DFT results

| Compound | Space group | System | Functional | Static relative permittivity | lab value |
|---|---|---|---|---|---|
| SrMgH4 | Cmc21 | - | r²SCAN | 12.2 | - |
| CaPdF6 | Fm-3m | +3% biaxial strain in the (111) plane | r²SCAN+D3(BJ) | 4.5 | - |
| margarosanite (Ca₂PbSi₃O₉) | - | - | r²SCAN | 11.7 | - |
| zinc-blende Ge₀.₅Si₀.₅ | - | - | r²SCAN | 13.0 | - |
| rhombohedral thallium tantalum fluoride TlTaF₆ | R3̄ | - | GGA-PBEsol | 6.1 | - |
| triclinic Ag₂AsPSe₄ | P1 | - | r²SCAN and r²SCAN+rVV10 | 9.8 | - |
| orthorhombic barium nickel carbide BaNiC₂ | Amm2 | - | r²SCAN | 18.4 | - |
| rock-salt NaCl | Fm-3m | - | r²SCAN | 5.5 | static permittivity 5.9 |